Simulation summary

compound, space group, system, theory, volume [Å³/atom], measured
NaInTe₂, "I4/mcm, tetragonal", -, revTPSS, 30.7, volume = 31.53 Å³/atom (diffraction)
CuAu4Zn2Sn, R-3m, -, r2SCAN, 17.3, -
CaYAg₆, "C2/m, monoclinic", -, r2SCAN, 20.2, -
Sc2Zr3Co2, P-1, -, PBEsol, 18.9, -
FePd₂Te₆, "C2/m, monoclinic", -, r2SCAN+rVV10, 24.6, -
ordered Hg₀.₂₅Cd₀.₇₅S, "R3m, rhombohedral", -, Stillinger-Weber (force field), 24.9, -
Na4CdPt3O8, C2/m, -, r2SCAN, 12.2, -
BaCaAu₄In₂, "R3̄m, rhombohedral", -, r2SCAN, 25.0, -
TaRu₅Si₄, "P4/mmm, tetragonal", +1.5% biaxial strain in the (110) plane, optB88-vdW, 13.6, -
BCl₃, "P6₃/m, hexagonal", -, r2SCAN+rVV10, 24.8, volume = 26.21 Å³/atom (diffraction)
PbMn₂Cl₆, "P3̄1m, trigonal", -1% uniaxial strain along [0001], r2SCAN, 25.5, -
MoAu₅, "P6̄2m, hexagonal", -1% biaxial strain in the (0001) plane, PBEsol, 16.5, -